Formula; Space group; System; Theory; Remark; Result; experiment
ferroelectric strontium bismuth niobate; -; on the r2SCAN structure; PBE0; -; computed min. direct gap 4.38 eV; band gap 3.43 eV (orthorhombic)
Sn2N2BrI; Pmm2; -; B1WC; -; computed E_g^dir 1.714 eV; -
Hg2BeTe3; Cmc21; N on Te's site, site 4a at 0 0.37 0.84, in the growth that favours it most; r2SCAN+rVV10 with HSE06 band edges; -; "defect formation energy of the +1 charge state for E_F at the valence band edge 4.12 eV; defect formation energy of the 0 charge state for E_F at the valence band edge 3.73 eV; defect formation energy of the -1 charge state for E_F at the valence band edge 3.75 eV"; -
ZrPt4Sn; F-43m; -; MACE-MPA-0 (machine-learned potential); without LO-TO splitting; highest Γ-point phonon frequency 243 cm^-1; -
a-FeNbCoB (atomic ratio Fe:Nb:Co:B = 57:13:10:20); -; -; r²SCAN; a learned potential made the glass; specific mass 7.66 g cm⁻³; -
Hf2GeSiO8; C2/m; -; GGA-PBEsol; -; formation enthalpy -2.77 eV atom⁻¹; -
Rb3Li2GaMo4O16; I-42d; -; r²SCAN; -; volume per atom 16.0 Å³/atom; volume 16.09 Å³/atom (296 K, diffraction)
MgPd2Zn2; P4/mbm; -; r²SCAN; -; "bare conduction-electron plasma energy E_p 6.24 eV; lowest principal unscreened plasma frequency 5.45 eV; lowest plasmon energy ħω_pl 13.94 eV; −Re(ε)/Im(ε) at a wavelength of 633 nm 0.87; solar absorptance α_s (opaque) 33 %"; -
NaIn4I5; I4/m; -; r2SCAN+rVV10; -; formation enthalpy -0.66 eV atom⁻¹; -
niobium gallium carbide; R3m; -; r²SCAN; -; "plasma energy 4.71 eV; RMS Fermi velocity 5.35 ×10⁵ m/s; ρ_0λ product 13.2 ×10⁻¹⁶ Ω m²; ħω_p,min 2.43 eV; largest intraband plasma frequency 5.51 eV; resistivity–mean free path product along the best axis 9.91 ×10⁻¹⁶ Ω m²"; -
melt-quenched amorphous Si–Al–B–Sr–O–N (24.8 at.% Si, 6.4 at.% Al, 6 at.% B, 5.6 at.% Sr, 24 at.% O and 33.2 at.% N); -; -; r2SCAN+rVV10; a learned potential made the glass; "longitudinal sound speed c_L 7.56 km s⁻¹; transverse speed of sound 4.24 km s⁻¹"; -
ZnGa2Al9; P4/mmm; -; r²SCAN; -; "imaginary dielectric function ε_2 (interband only) at 3 eV 6.8; imaginary dielectric function ε_2 (interband only) at 5 eV 1.2"; -
CoPt3; C2/m; -; r²SCAN; -; "lightness in the CIE L*a*b* color space 86; color coordinate a* 1; CIELAB b* (+ yellow, − blue) 3; C* 3"; -
Pd8CuAg2; C2/m; -; r²SCAN; -; magnetic moment 0.12 μB/atom; -
AuScSnTe3; Cmcm; -; r2SCAN+rVV10; -; "lightness in the CIE L*a*b* color space 77; color coordinate a* 0.00; CIELAB b* (+ yellow, − blue) 1; C* 1"; -
YTlSTe; R3m; -; GGA-PBEsol; -; Θ_D (elastic) 179.5 K; -